GdMo5O8 (space group No. 14) by r²SCAN+U → bulk modulus 114 GPa
As6Rh7Yb4 (space group No. 229) by r2SCAN → volume 17.0 Å³/atom [experimental value: volume = 16.54 Å³/atom (diffraction)]
AgAsO3 (space group No. 148), neutral As interstitial, supercell size: 30 atoms, reference: pure elements by r2SCAN → formation energy 3.21 eV
Mg3N4U (space group No. 139) by r2SCAN → distance to the next valence band 0.83 eV
BaNiSi (space group No. 62) by r2SCAN → states at the Fermi level 0.64 per eV per atom
C10H8BrN (space group No. 14) by HSE06 → calculated least direct gap 3.03 eV, calculated band gap with spin-orbit coupling 3.03 eV
Co9Ge4La (space group No. 140) by r2SCAN → site moments (La) -0.06 μB
Sb (0001)–Si-terminated La2SiO5 (010) (X1 oxyorthosilicate structure) interface by r²SCAN+rVV10 with HSE06 band edges → electron barrier 2.93 eV
CuPdPt14 (space group No. 38) by r2SCAN → field gradient Vzz (Pd) 1.26 ×10²¹ V/m², quadrupole coupling size (Pd) 20.2 MHz, highest NQR line (Pd) 6.03 MHz, field gradient Vzz (Cu) 0.73 ×10²¹ V/m², field gradient's asymmetry (Cu) 0.06
CoF6Mg (space group No. 148), T = 300 K by r²SCAN+U → frequency below which heat is carried (50%) 73 cm-1, frequency below which heat is carried (90%) 179 cm-1
Co6FeHf2 (space group No. 12), (010) biaxial strain, ε = +2% by PBEsol → volume 12.5 Å³/atom
BeInLa3S7(10-10) surface (space group No. 173), outermost layer a half layer of In, subsurface S, from the bulk band edges by HSE06 → surface ionization energy 5.70 eV